Zr12AgZn3 (P4/mmm); r2SCAN; compression modulus 98 GPa
HfRh2Co (P4/mmm); r2SCAN; lowest q = 0 optical phonon frequency ν_opt (minus sign if imaginary) 131.8 cm^-1
SrAgSeBr (R-3m); r2SCAN+rVV10; electron band mass 0.34 m_0
ScTi2Sn (Cmcm); r2SCAN+rVV10; Wulff-averaged surface energy 1.59 J m⁻²; fractional area of the dominant set of symmetry-equivalent faces on the Wulff polyhedron 34 %; equilibrium crystal shape (ECS) flatness 1.1; elongation of the crystal's equilibrium form 1; Wulff crystal sphericity 0.94; energy of formation for a particle 5 nanometres in size -0.135 eV/atom
Cr2CoB2 (Immm); r2SCAN; Cr 3d partial density of states at the Fermi level per eV per Cr atom 1.35; Co 3d partial density of states at the Fermi level per eV per Co atom 1.18; B 2p partial density of states at the Fermi level per eV per B atom 0.091
NaCl-type gallium telluride(001) surface, 11.6 Å thick; LDA; work function Φ 4.75 eV
YAuIn3 (I4mm); r2SCAN; reflectance at a wavelength of 450 nm 63 %; reflectance at a wavelength of 550 nm 61 %; reflectance at a wavelength of 633 nm 62 %; reflectance at a wavelength of 650 nm 63 %
ZnFe7N2 (I4/mmm); r2SCAN; average volume per atom 11.1 Å³ per atom
ordered Hf0.5Zr0.5O2 (P-1), Hf vacancy defect; r2SCAN with HSE06 band edges (remark: further charges may be stable); unpaired electron count at charge 0 0.00; unpaired electron count at charge -3 1; unpaired electron count at charge -4 0.00
Zr2AuZn2 (P4/mbm); r2SCAN; magnitude of C_Q(Zn) 5.97 MHz; highest NQR transition frequency for Zn 1.69 MHz
ordered Hf0.5Zr0.5Ge2 (Amm2); r2SCAN; electron occupation of the 5d subshell per hafnium atom 3.2; hafnium 5d band centre (filled states only, Fermi level at zero) -3.25 eV; electron occupation of the 4d subshell per zirconium atom 3.2; zirconium 4d band centre (filled states only, Fermi level at zero) -2.94 eV; electron occupation of the 4s subshell per germanium atom 1.3; germanium 4s band centre (filled states only, Fermi level at zero) -9.21 eV
GaSe2 (P-1); r2SCAN+rVV10; distance to the convex hull 105 meV/atom; cohesive energy (E_coh) 3.29 eV/atom; mass density 4.73 g/cc
ordered Hf0.25Zr0.75Co2 (R3m); r2SCAN with spin–orbit coupling; spin magnetization 0.57 T
BaSr2Ge3O9 (P-1); r2SCAN; mean Ba Bader volume 25.5 Å3; mean Sr Bader volume 16.9 Å3; mean Ge Bader volume 8.1 Å3; mean O Bader volume 16.5 Å3
Ca3TeO6 (P21/c), holes; HSE06 with spin–orbit coupling; Seebeck coefficient S at T = 600 K and doping concentration 1e+18 cm⁻³ 828 uV/K; Seebeck coefficient S at T = 600 K and doping concentration 1e+19 cm⁻³ 630 uV/K; Seebeck coefficient S at T = 600 K and doping concentration 1e+20 cm⁻³ 431 uV/K; Seebeck coefficient S at T = 600 K and doping concentration 1e+21 cm⁻³ 233 uV/K
TaS2 (C2/m); r2SCAN+rVV10; bare Drude plasma energy 3.17 eV; lowest of the three principal unscreened plasma energies 1.21 eV; lowest plasmon energy ħω_pl 21.65 eV; Q_LSP (−ε′/ε″) at 633 nm 0.26; solar absorptance at zero transmittance 55 %; visible light transmission (VLT) through a 10 nm film 51 % [experimental value: TaS2 (P63/mmc): plasma energy = 2.98 eV (roughly, in the basal plane, from the integrated optical conductivity, on a single crystal)]
Cu16In7BO32 (C2); r2SCAN+U (remark: the magnetic order is undecided); net spin moment 0.00 μ_B/atom
α-magnesium pyrovanadate; r2SCAN; high-frequency dielectric constant 3.57; ε_ionic 4.70; refractive index n 1.89; double refraction 0.114; reflectance in the transparent region below the gap 0.095; electronic polarizability α_e 14.2 Å³ per formula unit
Sn5PSe4 (I4/mmm); r2SCAN+rVV10; reflectance at a wavelength of 450 nm 68 %; reflectance at a wavelength of 550 nm 66 %; reflectance at a wavelength of 633 nm 61 %; reflectance at a wavelength of 650 nm 60 %
Ru3Ir (Pmm2); r2SCAN; E_f -0.05 eV/atom
MgAs2 (I4122), 1 GPa; r2SCAN; lowest q = 0 optical phonon frequency ν_opt (minus sign if imaginary) 84.00 cm^-1; lattice thermal conductivity (κ_xx + κ_yy + κ_zz)/3 at 300 K 6.943 W/m-K; lattice thermal conductivity perpendicular to the c axis at 300 K 5.898 W/m-K; c-axis lattice thermal conductivity at 300 K 9.032 W/m-K; average κ_L at 300 K (isotopically pure) 7.000 W/m-K
Ag2Au5Al (Pbam); r2SCAN; imaginary part of the interband dielectric function at 3 eV 6.4; imaginary part of the interband dielectric function at 5 eV 4.6
Cs2NaMnF6 (C2/m); HSE06; computed minimum direct band gap 3.48 eV
AlGaN2(0001)–WNi4 interface; r2SCAN with HSE06 band edges (remark: this method failed its lab check); Schottky barrier to the conduction band 1.28 eV; Schottky barrier to the valence band 2.91 eV